Computed values

Crystal & Space group & System & Functional & Remark & Result & observed \\
\hline
KLaSiS4 & P2_1, No. 4 & - & r²SCAN and r²SCAN+rVV10 & - & largest electro-optic tensor element rij 2.43 pm/V; (n³r)_max 24.7 pm/V; maximum electro-optic figure of merit n³r/ε (ε along the field) 1.51 pm/V & - \\
fcc Ni(111)/orthorhombic YGe(010) interface, fit 2 & - & - & r²SCAN+rVV10 & - & work of separation 3.41 J/m²; d_min (film–substrate) 2.31 angstrom; ΔΦ (Ni relative to YGe) 0.605 eV & - \\
Hf0.63Si0.31Sr0.06O1.12N0.55 glass & - & - & r²SCAN & a learned potential made the glass & static dielectric constant ε0 15.271 & - \\
ordered Sn0.3Si0.7 & I-4m2, No. 119 & -1% (001) biaxial strain & r²SCAN & - & N(E) within ~0.2 eV of EF 0.114 states/eV per atom; energy relative to the unstrained structure 2.040 meV per atom; mean in-plane normal stress in the tension-positive convention -1.382 GPa & - \\
Cr2RhIr & Pmmm, No. 47 & - & r²SCAN & - & formation energy per atom -0.20 eV per atom & - \\
LaCu2Zn2 & I4/mmm, No. 139 & - & r²SCAN & - & computed band gap Eg 0.00 eV & - \\
HoYCBr2 & P3m1, No. 156 & - & r²SCAN+rVV10 & - & electron DOS mass mde 1.6 m_e; effective density of states at the conduction band edge at 300 K 5e+19 per cm³; spacing of the two lowest CBs 3.33 eV; effective mass of a hole (m*h) 1.9 m_e; hole DOS effective mass 5.2 m_e; NV (300 K) 3e+20 per cm³ & - \\
Y2CoIn2 & C2/m, No. 12 & - & GGA-PBEsol & - & N(E) within ~0.4 eV of EF 0.719 states/eV per atom & - \\
CuZn2GaS4 & I-4, No. 82 & - & r²SCAN & - & average volume per atom 19.1 Å^3/atom & CuZn2GaS4 (I-42m): volume 19.03 Å³/atom (299 K, diffraction) \\
YSbAs2 & Pm, No. 6 & - & r²SCAN+rVV10 & - & mean Bader effective charge QB of Y 1.85 e; mean Bader effective charge QB of Sb 0.44 e; mean Bader effective charge QB of As -1.14 e & - \\
YAl7N8 & Cm, No. 8 & N vacancy, lattice site 2a (0.7 0 0.01), growth environment most favourable for its incorporation & r²SCAN with HSE06 band edges & further charges may be stable & formation energy at the VBM for charge state +3 -3.82 eV; formation energy at the VBM for charge state +2 -2.58 eV; formation energy at the VBM for charge state +1 -1.09 eV; formation energy at the VBM for charge state 0 2.91 eV; formation energy at the VBM for charge state -1 7.14 eV; formation energy at the VBM for charge state -2 11.84 eV & - \\
ordered LiTa0.125Nb0.875O3 & R3, No. 146 & - & r²SCAN & - & spontaneous electric polarisation (Ps) 80.6 μC cm⁻²; ferroelectric switching barrier (upper bound) 27.9 meV per atom; upper bound on the polar well depth 27.9 meV per atom; ideal polarisation reversal field (upper limit) 10.7 MV/cm; total-energy difference E(nonpolar reference) − E(polar) 27.9 meV per atom & - \\